{"compound": "BaIrIn3", "space_group": "Pnma", "method": "r2SCAN", "average volume per atom [A^3/atom]": 25.9}
{"compound": "Ba2La2Cu2Fe2O11", "space_group": "P4mm", "method": "r2SCAN+U", "average volume per atom [A^3/atom]": 12.8}
{"compound": "YMgRu3Zn", "space_group": "R3m", "method": "r2SCAN", "average volume per atom [A^3/atom]": 16.9}
{"compound": "hexagonal barium dibromide", "measured": "BaBr2 (Pnma): volume = 33.90 Å³/atom (diffraction)", "method": "PBEsol", "average volume per atom [A^3/atom]": 32.9}
{"compound": "L10 CoPt", "space_group": "P4/mmm", "system": "under uniaxial strain of +1% in the [001] direction", "measured": "unstrained CoPt (P4/mmm): volume = 13.34 Å³/atom (diffraction)", "method": "MEAM (force field)", "average volume per atom [A^3/atom]": 13.6}
{"compound": "Hg2CdSe2S", "space_group": "Cmc21", "method": "r2SCAN+rVV10", "average volume per atom [A^3/atom]": 27.6}
{"compound": "Hf3Ta2SbN6", "space_group": "P3m1", "method": "r2SCAN", "average volume per atom [A^3/atom]": 12.1}
{"compound": "Cu3Pd3In2SnSb", "space_group": "Pm", "system": "+1% biaxial strain in the (001) plane", "method": "PBEsol", "average volume per atom [A^3/atom]": 17.8}